Calculated properties

r²SCAN+rVV10 run on hexagonal Ti (0001) on hexagonal C (0001) finished: work of separation = 2.11 J/m², shortest distance across = 2.19 Å, contact potential = 0.332 eV
r2SCAN run on Sr2ScInS5 (#36) finished: elastic constant (C44) = 29.2 GPa, elastic constant (C55) = 29.6 GPa, elastic constant (C66) = 30.9 GPa
r²SCAN+rVV10 run on C3H5N3O8 (#36) finished: energy above hull = 747 meV/atom, cohesive energy = 4.08 eV/atom, density = 1.90 g/cm³
PET-MAD-S 1.6 (machine-learned potential) run on K2PtCl4 (P4/mmm) finished: volume = 29 Å³/atom; vs experiment: volume = 29.23 Å³/atom (diffraction)
r²SCAN+rVV10 run on Tl2TeF (#12) finished: volume = 29 Å³/atom
r2SCAN run on La2In3Si (#25) finished: width of hyperbolic range = 0.00 eV, mean interband ε2 from 800 to 2500 nm = 26
r2SCAN run on ThCr2Si2-type BaRu2As2 finished: highest phonon energy = 35 meV
HSE06 run on ErVO4 (I41/a) (remark: 4f levels left out) finished: calculated least direct gap = 4.27 eV, calculated band gap with spin-orbit coupling = 4.27 eV
r2SCAN run on Zn2Si2AsP3 (C2) finished: largest shear thickness coupling k2 = 0.1 %, largest clamped film e31f = 0.11 C/m², largest harvesting figure = 0.1 GPa
PET-MAD-S 1.6 (machine-learned potential) run on Al3GaN3P (P1) finished: bulk modulus = 158 GPa
r²SCAN+SOC run on BaYCuTeSe2 (#63) (remark: The undoped crystal's own electrons and holes change the coefficient by 10 μV/K or more up to 10¹⁸ per cm³ at 900 K, and the second set's often at heavier doping and lower temperature too. Those values hang on the gap, and on giving electrons and holes the same relaxation time. r2SCAN usually makes a gap too narrow. HSE06 gives these bands a gap of 1.32 eV) finished: undoped Seebeck coefficient (a, 900 K) = -63 μV/K, undoped Seebeck coefficient (b, 600 K) = -532 μV/K, undoped Seebeck coefficient (b, 900 K) = -456 μV/K, undoped Seebeck coefficient (c, 600 K) = 192 μV/K, undoped Seebeck coefficient (c, 900 K) = 122 μV/K
HSE06 run on Ta2Co2Ag (#127) finished: volume = 15 Å³/atom
r2SCAN run on ScFe4Sn (F-43m) finished: density = 7.18 g/cm³
r²SCAN+rVV10 run on MgC20N2F28 (P-1) finished: field gradient Vzz (Mg) = -6.46 ×10²¹ V/m², field gradient's asymmetry (Mg) = 0.08, quadrupole coupling size (Mg) = 31.1 MHz, highest NQR line (Mg) = 9.31 MHz, field gradient Vzz (N) = -11.3 ×10²¹ V/m², field gradient's asymmetry (N) = 0.87
r²SCAN+rVV10 run on CuB2C8N8 (copper(II) tetracyanoborate) (#12) finished: mean electron mass = 17.00 m_e
r2SCAN run on SrAg3Au9 (#12) finished: mean interband ε2 from 800 to 2500 nm = 49